DFT results

Bi2O2Se (bismuth oxyselenide) (space group C2/c) by r2SCAN and r2SCAN+rVV10 => ε∞ 10.2, phonon contribution to the static permittivity 46.3, refr. index 3.19, double refraction 0.512, sub-bandgap reflectance 0.274, electronic part of the polarisability (αel) 17.7 Å³ per formula unit [experimental value: Bi2O2Se (I4/mmm): electronic permittivity = 13.3 (single crystal, in the basal plane, infrared reflectivity fit)]
BaMg2P2 (space group P-3m1) by N12 => volume per atom 24 Å3/atom
LiInMo3O8 (space group P3m1) by r²SCAN => r2SCAN-calculated gap in the absence of spin-orbit effects 1.73 eV
Sr2Pd3BiSb4 (space group P-4m2) by r2SCAN+rVV10 => Sr 4d PDOS at EF (states/eV/Sr atom) 0.19, Pd 4d PDOS at EF (states/eV/Pd atom) 0.35, Bi 6s PDOS at EF (states/eV/Bi atom) 0.042, Bi 6p PDOS at EF (states/eV/Bi atom) 0.13, Sb 5s PDOS at EF (states/eV/Sb atom) 0.045, Sb 5p PDOS at EF (states/eV/Sb atom) 0.49
HgCdTe2(001) (P-4m2) [zincblende (100)]/SrSe(100) (Fm-3m) by r2SCAN+rVV10 with HSE06 band edges => ΔEv (film relative to the substrate) 0.70 eV, ΔEc (film relative to the substrate) -1.81 eV
ZnGa10O16 (space group R3m) by HSE => calculated electronic band gap 4.0 eV
Pt3TeSSe4 (space group P3m1) by HSE06+D3(BJ) (remark: doubtful: it relaxed to a cell whose proportions differ from the given one's by over 8%) => calculated electronic band gap 0.0 eV
In2GaAl2As5 (space group Imm2) by GGA-PBEsol => enthalpy of formation -0.3 eV/atom
Hf8N (space group P2/m) by r²SCAN => volume per atom 20 Å3/atom
Ga2GeTe (space group I-42d), Si on Ga's site, in the growth that favours it most by r2SCAN+rVV10 with HSE06 band edges => midgap formation energy 1.17 eV
Al4GeSb2Te (space group I-42m) by r2SCAN+rVV10 => lattice thermal conductivity along the most conductive direction at room temperature (BTE, r2SCAN) 28.81 W/(m·K)
Ti2Ta2Co3RuAl8 (space group Fmm2) by PET-OMat-S (machine-learned potential) => B0 125 GPa
CrVO3 (space group P1) by HSE => calculated electronic band gap 2.6 eV
CaSnAs (space group P4/nmm) by r2SCAN+rVV10 => Ca 3d PDOS at EF (states/eV/Ca atom) 0.084, Sn 5s PDOS at EF (states/eV/Sn atom) 0.042, Sn 5p PDOS at EF (states/eV/Sn atom) 0.30, As 4s PDOS at EF (states/eV/As atom) 0.002, As 4p PDOS at EF (states/eV/As atom) 0.26
CsMn2PuCl8 (space group R-3) by r2SCAN+U => calculated electronic band gap 2.0 eV
Zr2Ti5Ni2Zn (space group P4/mbm) by r²SCAN => NN Ti–Ni separation 2.43 Å, NN Ti–Zn separation 2.70 Å, NN Zr–Ni separation 2.89 Å